| Formula | Space group | Case | Method | V/N [Å³/atom] | measured |
|---|---|---|---|---|---|
| wurtzite AlN | P63mc | - | PBE+D3 | 11 | volume = 10.43 Å³/atom (diffraction) |
| PbCN2 (lead cyanamide) | R-3m, no. 166 | - | DFT-PBEsol | 17 | PbCN2 (Pna21): volume = 15.75 Å³/atom (diffraction) |
| AlGa2N3 | P-3m1, no. 164 | - | DFT-PBEsol | 9 | - |
| SiTe2 (silicon ditelluride) | I-42d, no. 122 | - | r2SCAN+rVV10 | 33 | - |
| BiW2O6 | P4/mmm | - | DFT-r2SCAN | 13 | - |
| NiAs-type ScTe | P63/mmc | +2.4% uniaxial strain along [0001] | MACE-MPA-0 (machine-learned potential) | 26 | - |
| LiMg2P2 | I4/mmm, no. 139 | - | DFT-PBE | 21 | - |
| B2 HfRu | Pm-3m, no. 221 | - | DFT-PBE | 17 | volume = 16.77 Å³/atom (diffraction) |